Simulation summary

In experiments on unstrained SrSe (Fm-3m), the electronic permittivity is 4.24 and the refractive index is 2.22 (at 589 nm). PBE+D3(BJ) gives strontium monoselenide (Fm3̄m, #225) (+3.6% shear strain between [001] and [110]) an ε_∞ (isotropic average) of 5.371 and a long-wavelength refractive index n_∞ averaged over polarisation directions of 2.317.
DFT (r2SCAN) gives CaBi2O4 (I4/mmm) a D_calc of 7.19 g/cm3 and an E_coh per atom of 4.39 eV/atom.
r²SCAN+rVV10 gives CaAs₂O₆ (P3̄1m, #162) a D_calc of 4.64 g/cm3, an energy above the convex hull of competing phases of -84 meV per atom and an E_coh per atom of 4.82 eV/atom.
DFT (r2SCAN) predicts that Cu₂ZnGa (Pnma, #62) has a volume per atom of 12.8 Å³ per atom.
Measurements on AgIn5S8 (alloy, Fd-3m) find a band gap of 1.84 eV (ellipsometry). DFT (r2SCAN) predicts that AgIn₅S₈ (F4̄3m, #216) has a calculated energy gap of 0.44 eV.
DFT-PBE gives rocksalt strontium monotelluride an electron effective mass m* of 0.36 m₀.
revTPSS gives HfSnSe₄ (P4̄m2, #115) a calculated energy gap of 0.00 eV.
a test of r²SCAN+rVV10's magnetic order (no splitting calculated) predicts that CsMn₂AsPo (C2/m, #12) has a HSE06-calculated average altermagnetic (AM) splitting of opposite-spin bands of 0.000 eV.
PET-OMAD-S (machine-learned potential) gives lithium selenogallate (I4̄2d, #122) a modulus of rigidity (Hill average) of 16.44 GPa, a VRH Young's modulus of 43.02 GPa, a C11 of 52.06 GPa, a C12 of 24.48 GPa, a C13 of 33.15 GPa and a C33 of 52.29 GPa.
r²SCAN linear response gives SnRe2O6 (C2/m) a magnon velocity from linear response of 187.4 km s⁻¹.
In the lab, unstrained C (diamond, Fd-3m) shows a hole mass of 1.1 m_e (300 K). revPBE predicts that carbon (Fd3̄m, #227) (+1% biaxial strain in the (001) plane) has a direction-averaged hole mass m_h (harmonic mean) of 0.338 m₀.
Experimentally, LiCo2Ge (Fm-3m) has a volume of 11.41 Å³/atom (diffraction). PET-OMat-S (machine-learned potential) gives LiCo₂Ge (Fm3̄m, #225) a volume per atom of 11.0 Å³ per atom.